DFT results

[optB86b-vdW] praseodymium hexaboride (space group No. 221): volume = 10.1 A^3/atom [measured: volume = 10.00 Å³/atom (diffraction)]
[DFT (r2SCAN)] TiMoN2 (space group No. 38): volume = 9.8 A^3/atom